Simulation summary

ZnPdO₃ (R3̄, rhombohedral) was studied in DFT-r2SCAN, where its computed band gap equals 1.52 eV.
Within r2SCAN+U, CuAl2(P2O7)2 (P21/c) is found to have a formation energy of -2.60 eV per atom.
Within r2SCAN+rVV10, NpO₂Cl (P2₁/m, monoclinic) is found to have an electron mass (along b) of 2.7 m_e and an electron mass (along a) of 2.7 m_e.
Within DFT-r2SCAN, YbMnSb₂ (P4/nmm, tetragonal) is found to have a bulk modulus of 46 GPa.
Within DFT-r2SCAN, Ba2Au7Ga2 (C2/m) is found to have a mean Bader charge (Ba) of 1.42 e, a mean Bader charge (Au) of -0.58 e and a mean Bader charge (Ga) of 0.61 e.
Within DFT-r2SCAN, Sc₂O₃(011̄2) (R3̄c, rhombohedral) is found to have a surface energy of 1.35 J/m².
Within r2SCAN+rVV10, the Al₂O₃ (112̄0) (corundum structure)–Rh (001) interface (remark: this method failed a lab check: a work of adhesion's change between two substrates) is found to have a work of separation of 1.67 J/m², a work of adhesion (at most twice the metal's surface energy) of 1.67 J/m² and a contact angle of 117 degrees.
the Ta₂C (0001) (anti-CdI2 type)–CoAl (110) interface was studied in r2SCAN+rVV10, where its work of separation equals 4.95 J/m², its work of adhesion (at most twice the metal's surface energy) equals 4.95 J/m², its contact angle equals 32 degrees and its spacing equals 2.21 Å.
In₂GeTe₄ (I4̄, tetragonal) was studied in HSE06+SOC, where its undoped Seebeck coefficient (600 K) equals -176 μV/K and its undoped Seebeck coefficient (900 K) equals -104 μV/K.
ordered Hf₀.₂₅Zr₀.₇₅S₀.₂₅Se₁.₇₅ (P3m1, trigonal) was studied in r2SCAN+D3(BJ), where its lowest optical phonon at the zone centre (negative if imaginary) equals 15.87 cm⁻¹.
An O-on-S antisite defect (O_S) in Sr₂CuGaO₃S (P4/nmm, tetragonal) was studied in r2SCAN with HSE06 band edges, where its zero phonon line (hole capture at charge -2) equals 1.32 eV, its relaxation energy (hole capture at charge -2) equals 0.51 eV, its mean phonon energy (hole capture at charge -2) equals 37 meV, its classical barrier to nonradiative capture (hole capture at charge -2) equals 0.32 eV, its emission peak if radiative (hole capture at charge -2) equals 0.81 eV and its emission width at 300 K (hole capture at charge -2) equals 0.41 eV.
Within DFT-r2SCAN, SrMgSn (P4/nmm, tetragonal) is found to have a states at the Fermi level of 0.040 per eV per atom.
the interface of BaTiO₃ with PbTi₀.₅Ge₀.₅O₃, strained to BaTiO₃ (001) was studied in a dielectric-dependent hybrid+SOC, where its hole barrier from the first layer into the second equals -0.973 eV, its computed first layer's gap equals 3.187 eV and its computed second layer's gap equals 3.041 eV.
Within DFT-PBEsol, AlBiSe2 (C2/c) is found to have a transverse speed of sound in a polycrystal of 1.780 km/s and an elastic Debye temperature of 204.7 K.
Within r2SCAN+D3(BJ), ordered VMoS₂Te₀.₅Se₁.₅ (Pm, monoclinic) (remark: doubtful: it includes the strain energy of another functional's geometry) is found to have a formation energy of -0.86 eV per atom.
crystalline W₃HfN₄ on a HfO₂ substrate, interfacial oxygen 2 nm⁻² was studied in r2SCAN with HSE06 band edges (remark: a learned potential made the glass; doubtful), where its hole barrier equals 3.875 eV.
Within HISS, C₁₀H₆Ga₂F₄N₄ (C2/m, monoclinic) is found to have a mean electron effective mass of 2.98 electron masses.
InSbTe₃ (Pnma, orthorhombic) was studied in r2SCAN+rVV10, where its hole density of states mass equals 1.1 m_e, its effective density of valence states at 300 K equals 2.7e+19 per cm³ and its distance to the next valence band equals 0.06 eV.
Ca₄Al₂Si₂O₁₁ (C2, monoclinic) was studied in DFT-r2SCAN, where its vibrational free energy (50 K) equals 79 meV/atom, its vibrational free energy (100 K) equals 78 meV/atom, its vibrational free energy (200 K) equals 71 meV/atom, its vibrational free energy (298 K) equals 57 meV/atom, its vibrational free energy (600 K) equals -19 meV/atom and its vibrational free energy (1000 K) equals -173 meV/atom.
Within DFT-r2SCAN, Ag₆AlSn (P4/mmm, tetragonal) is found to have an interband ε2 (0.5 eV) of 68, an interband ε2 (0.75 eV) of 33, an interband ε2 (1 eV) of 31, an interband ε2 (1.25 eV) of 29, an interband ε2 (1.5 eV) of 14 and an interband ε2 (2 eV) of 6.0.
Within r2SCAN+U, Ba₂FeReO₆ (I4/mmm, tetragonal) is found to have a net magnetic moment of 0.30 μB per atom. Measurements on it find a saturation moment per atom of 0.3 μB (high-field magnetization).
AlTaO₄ (I4₁md, tetragonal) was studied in DFT-r2SCAN, where its largest longitudinal e equals 1.05 C/m², its largest longitudinal d equals 2.5 pC/N, its largest shear d equals 4.6 pC/N, its size of hydrostatic d equals 1.2 pC/N, its largest longitudinal g equals 15.1 mV m/N and its largest thickness coupling k2 equals 1.3 %.
Within DFT (LDA), KCd₄Sb₃ (P4/mmm, tetragonal) is found to have a lowest optical phonon at the zone centre (negative if imaginary) of -26.90 cm⁻¹.
PaO(AsO₄) (C2/c, monoclinic) was studied in r2SCAN shifted to the HSE06 gap, where its refractive index at 589 nm (along b) equals 1.77, its refractive index at 589 nm (perpendicular to the bc plane) equals 1.79 and its refractive index at 589 nm (along c) equals 1.88.
IrRuSi2 (Pmn21) was studied in DFT-r2SCAN, where its electron-phonon coupling constant λ equals 0.335 and its electrons' mean free path at 300 K equals 6.537 nm.
Mg2Ni3Ge (R-3m) was studied in DFT-r2SCAN, where its nearest neighbours (Ni–Ge) equals 2.36 Å and its nearest neighbours (Mg–Ni) equals 2.75 Å.
Ni5AuSn6 (R-3) was studied in DFT-r2SCAN (remark: without LO-TO splitting), where its highest zone-center phonon frequency equals 253 cm⁻¹.
Within DFT-HSE06, PtNi₂Cu₃ (P6̄m2, hexagonal) is found to have a lowest optical phonon at the zone centre (negative if imaginary) of 45.34 cm⁻¹.
The (331) surface of Nb3Cr3N (Fd-3m) (no spin) was studied in DFT-PBEsol, where its surface energy equals 3.08 J/m².
Fr₄US₅ (I4, tetragonal) was studied in r2SCAN+rVV10, where its field gradient Vzz (Fr) equals -14.3 ×10²¹ V/m², its field gradient's asymmetry (Fr) equals 0.84, its field gradient Vzz (U) equals 61.9 ×10²¹ V/m² and its field gradient's asymmetry (U) equals 0.00.
PtSn (101̄0) on a cubic ZnS (100) substrate was studied in r2SCAN+rVV10 (remark: this method failed a lab check: work of separation), where its work of separation equals 1.13 J/m².
ZrS (001) on a tetragonal HfO₂ (001) substrate was studied in r2SCAN+rVV10 (remark: this method failed a lab check: work of separation), where its work of separation equals 1.84 J/m².